NpSn3 (Pm-3m, Z = 1, diffraction) by measurement -> unit cell volume 99.06 Å³
SiO2 (stishovite, P42/mnm, 6 atoms per cell) by measurement -> unit cell volume 46.61 Å³
Eu4Ir (I41/amd, 20 atoms per cell, diffraction) by measurement -> unit cell volume 745.5 Å³
PrBi2ClO4 (P4/mmm, Z = 1, diffraction) by measurement -> unit cell volume 138.2 Å³
NaErSe2 (NaFeO2 type, R-3m, hexagonal axes, 12 atoms per cell) by measurement -> unit cell volume 301.5 Å³
VN (NaCl type, Fm-3m, 8 atoms per cell) by measurement -> unit cell volume 70.34 Å³
PuCo2 (Cu2Mg type, Fd-3m, 24 atoms per cell, X-ray diffraction) by measurement -> unit cell volume 354.1 Å³
Zr4C2S2 (hexagonal, P63/mmc, Z = 1) by measurement -> unit cell volume 121.2 Å³